According to HSE06 with spin–orbit coupling, electrons as charge carriers in tetragonal GeSiO₄ in #82 has a S (900 K, doping 1e+18 cm⁻³) of -554 μV K⁻¹, a S (900 K, doping 1e+19 cm⁻³) of -357 μV K⁻¹ and a S (900 K, doping 1e+20 cm⁻³) of -172 μV K⁻¹.
According to r2SCAN+rVV10, orthorhombic CdGdCsSe₃ in #63 has a per-axis rms displacement of Cs atoms from equilibrium at 298 K of 0.157 Å, a per-axis rms displacement of Gd atoms from equilibrium at 298 K of 0.105 Å, a per-axis rms displacement of Cd atoms from equilibrium at 298 K of 0.121 Å and a per-axis rms displacement of Se atoms from equilibrium at 298 K of 0.110 Å.
At the GGA-PBEsol level, trigonal InSrGeH in #156 shows an elastic stiffness constant C33 of 53.44 GPa, an elastic stiffness constant C44 of 34.78 GPa, a VRH Poisson's ratio of 0.205, a polycrystalline longitudinal elastic wave velocity vl of 4.080 km s⁻¹, a transverse sound velocity vt of the polycrystalline aggregate of 2.484 km s⁻¹ and an elastic Debye temperature θD of 296.3 K.
At the r2SCAN+rVV10 level, tetragonal Zn₂SrSb₂ in #139 shows a magnetic moment of 0.00 Bohr magnetons per atom.
At the r²SCAN level, a (101)-oriented surface of orthorhombic NiMnSi shows a specific surface energy of 1.91 J m⁻².
At the HSE06 level, Nb3VO8 in Cm shows a theoretical direct gap Eg^dir of 0.62 eV, a calculated density of 4.73 g/cm^3 and an energy relative to competing phases of 51 meV atom⁻¹.
According to HSE06, tetragonal Co₅V₄Sb₅ in #82 has a theoretical direct gap Eg^dir of 1.72 eV, a theoretical band gap including spin-orbit coupling of 1.33 eV and a theoretical minimum direct band gap with spin-orbit coupling of 1.70 eV.
At the vdW-DF3-opt2 level, orthorhombic CsSCN in #62 shows a longitudinal sound velocity of 2.75 km s⁻¹, a shear-wave speed of 1.35 km s⁻¹ and a Debye temperature TD of 148 K. In the lab, it shows a Debye temperature of 132 K (from elastic constants, from room-temperature ultrasonic elastic constants).
According to r2SCAN+rVV10, trigonal Cu₂Mg₂Ba₃Sb₄ in #164 (temp. 300 K) has a heat-carrier mean free path (median) of 22 nm, a v_median of heat-carrying phonons of 1.9 km s⁻¹ and a median relaxation time of heat-carrying phonons of 12 ps.
At the r2SCAN+rVV10 level, TiNbTe4 in P2/m shows a λ at the reflectance dip of 600 nm and a reflectance at the dip of 32 %.
At the r2SCAN+rVV10 level, orthorhombic C₃H₄BrN₃O₃Pb in #33 shows a heat of formation of -0.62 eV/atom.
According to SOGGA11, HfZr3Mn4Rh4Ge4 in P-43m (remark: doubtful: it includes the strain energy of another functional's geometry) has a mixing enthalpy with respect to F4̄3m ZrMnRhGe and F4̄3m HfMnRhGe of -0.516 meV atom⁻¹.